Calculated properties

Q: What does r2SCAN give for MgSiP2 (Pna21)?
A: The hole Frohlich coupling is 0.413 and the hole polaron binding is 23 meV.

Task: estimate the PBEsol+D3(BJ) result for fluorite-type SrCl2 (Fm-3m).
Answer: calculated band gap 5.12 eV
Experimentally, it has a band gap of 7.5 eV (Cl K and L2).

Q: What does r2SCAN give for a (111)-oriented surface of monoclinic AlNbO4 (O-terminated, with NbO and Al beneath)?
A: The surface energy is 0.66 J/m².

Q: What does r²SCAN+rVV10 give for melt-quenched amorphous SiN1.083 (mass density 2.834 g cm⁻³) (remark: a learned potential made the glass)?
A: The Young's modulus is 233 GPa, the mean bond length is 1.819 Å, the formation energy is -0.909 eV/atom and the pressure is -5.5 GPa.

Task: estimate the r²SCAN with HSE06 band edges result for a-ZrO2 with a Co3Ti metal gate (remark: a learned potential made the glass; doubtful).
Answer: hole barrier 3.819 eV

Q: What does r2SCAN give for Sc5NS4 (I4/mmm)?
A: The states at the Fermi level per eV per atom of its element (Sc 3d) is 0.68, the states at the Fermi level per eV per atom of its element (N 2p) is 0.042 and the states at the Fermi level per eV per atom of its element (S 3p) is 0.066.

Task: estimate the r2SCAN result for double perovskite Sr2LuIrO6.
Answer: resistivity times mean free path along worst axis 41.9 ×10⁻¹⁶ Ω m² and spin polarisation of current -100 %

Q: What does r2SCAN give for RbHS (P21/m) (+1.5% biaxial strain in the (010) plane)?
A: The lowest optical phonon at the zone centre (negative if imaginary) is 36.01 cm⁻¹, the mean electronic relative permittivity is 2.623 and the long-wavelength refractive index (mean over directions) is 1.620.

Task: estimate the r²SCAN+rVV10 result for BiAuCl6 (P-1).
Answer: energy above hull 0.0 meV/atom, cohesive energy 2.66 eV/atom, density 4.86 g/cm³ and formation energy with spin-orbit coupling -0.830 eV/atom

Q: What does r²SCAN+rVV10 give for InP (110) [F-43m] covered by ZrO2 (110) [Pca21]?
A: The work of separation is 0.79 J/m², the shortest distance across is 2.10 Å and the interface dipole is -1.50 eV.

Q: What does r2SCAN give for Mn5Ga6 (C2/m)?
A: The states at the Fermi level is 0.47 per eV per atom.

Q: What does r2SCAN give for Na3Ca2NpS6 (C2/m)?
A: The formation energy is -1.84 eV per atom.

Q: What does r2SCAN give for the Ga 2p core level of ordered In0.125Ga0.875As (F-43m) (reference: gallium, in space group 64)?
A: The binding energy from the valence band top is 1116.70 eV, the binding energy shift is 0.30 eV, the initial state part of the shift is -0.28 eV and the screening part of the shift is 0.58 eV.

Q: What does r2SCAN give for MnSnS2 (R-3m)?
A: The volume is 21.3 Å³ per atom.

Q: What does r²SCAN+rVV10 give for a (20-1)-oriented surface of NbSe3 (P21/m)?
A: The surface energy is 0.30 J/m².

Q: What does r²SCAN+rVV10 give for C14H10CuN4O6S2 (P-1)?
A: The volume is 11.1 Å³ per atom.